Calculated properties

We ran GW (G0W0@r2SCAN) on Mg3ZnO4 (Pm-3m) (start: r²SCAN) and found that its calculated band gap E_g is 5.11 eV.
We ran HSE06 on Hf3W3Ge2Si (P-62m) and found that its C33 is 280.6 GPa, its C44 is 122.0 GPa, its Poisson's ratio (Voigt–Reuss–Hill average) is 0.285, its isotropic aggregate V_P is 4.866 km/s, its polycrystalline transverse sound velocity is 2.666 km/s and its θ_D from elastic constants is 345.6 K.
We ran r2SCAN+rVV10 on C₁₀H₈N₄O₂ (P-1) and found that its average electron effective mass is 8.60 m₀.
We ran r2SCAN on Pd8Al17Si4 (I41/a) and found that its nearest-neighbour Si–Si distance is 2.48 Å and its shortest Pd–Al distance is 2.54 Å.
We ran r2SCAN+rVV10 on Mg(0001) [P6₃/mmc]/Ni₃Ge(111) [Pm-3m] and found that its ideal work of separation (W_sep) is 2.53 J/m2, its shortest nearest-neighbor distance across the interface is 2.45 Å and its ΔΦ (Mg relative to Ni₃Ge) is -1.16 eV.
When AgAuN₄Te₂ (P-1) (+1.5% [010] uniaxial strain) is calculated with optB88-vdW, the mean atomic volume is 27.2 Å^3/atom.
We ran HSE06 on Ag₂H₆Sn (P-3m1) (remark: doubtful: it relaxed to a cell whose proportions differ from the given one's by over 8%) and found that its wavenumber of the lowest-lying optical phonon at the Brillouin zone centre (negative if imaginary) is -150.0 cm^-1.
When CdPb₃Te₄ (R-3m) is calculated with GFN1-xTB (tight binding), the Hill shear modulus is 27.62 GPa, the Young's modulus (Voigt–Reuss–Hill average) is 74.00 GPa, the C11 is 116.2 GPa, the C12 is 48.35 GPa, the C13 is 67.25 GPa and the C33 is 93.64 GPa.
When Sr2InAs2 (Cmc21) is calculated with r2SCAN+rVV10, the unscreened plasma frequency is 2.04 eV, the √⟨v_F²⟩ is 4.57 ×10⁵ m/s, the ρ·λ is 57.4 ×10⁻¹⁶ Ω m², the minimum plasma frequency is 1.04 eV, the largest intraband plasma frequency is 3.12 eV and the ρ_0λ along the best axis is 26.4 ×10⁻¹⁶ Ω m².
When AlB2-type scandium diboride (+1.6% (0001) biaxial strain) is calculated with r2SCAN, the mean atomic volume is 10.3 Å^3/atom. In the lab, unstrained ScB2 (P6/mmm) shows a volume of 10.08 Å³/atom (diffraction).
We ran r2SCAN on LaSi3N5 (P212121) (at 300 K) and found that its 100 × F_cubic/F_harmonic at classical thermal displacements is 12, its Γ_4ph as a percentage of Γ_total for heat-carrying phonons is 5 and its wave-like tunneling share of κ_L in percent is 7.
We ran r2SCAN on BaCuDy₂O₅ (Pnma) (300 K) and found that its median free path of the heat carriers is 57 nm, its κ-weighted median phonon speed is 2.6 km/s and its median lifetime of heat-carrying phonons is 17 ps.
We ran r2SCAN+rVV10 with HSE06 band edges on the Hg self-interstitial (Hgᵢ) in ordered Hg₀.₅Zn₀.₅Se (Pna2₁) (at the chemical potential limit most favorable to the defect) (remark: further charges may be stable) and found that its E_form (E_F at midgap) is 1.50 eV.
When C incorporated on the O sublattice (CO) in AgIrO₈S₂ (C2/m) (Wyckoff 8j, x = 0.02, y = 0.26, z = 0.29) is calculated with r2SCAN with HSE06 band edges, the donor level (+/0) above E_v is 0.77 eV, the donor level (+/0) below E_c is 2.85 eV, the acceptor level (0/-) above E_v is 2.26 eV and the acceptor level (0/-) below E_c is 1.36 eV.
We ran r2SCAN on AmLi₃Sb₂ (P-3m1) and found that its rms atomic displacement of lithium per Cartesian direction at 0 K is 0.097 Å, its rms atomic displacement of americium per Cartesian direction at 0 K is 0.033 Å and its rms atomic displacement of antimony per Cartesian direction at 0 K is 0.040 Å.
We ran r2SCAN + spin-orbit coupling on holes in SrGeV2O8 (C2/c) and found that its Seebeck coefficient (1e+18 cm⁻³ doping, 600 K) is 770 μV K⁻¹, its Seebeck coefficient (1e+19 cm⁻³ doping, 600 K) is 572 μV K⁻¹, its Seebeck coefficient (1e+20 cm⁻³ doping, 600 K) is 373 μV K⁻¹ and its Seebeck coefficient (1e+21 cm⁻³ doping, 600 K) is 176 μV K⁻¹.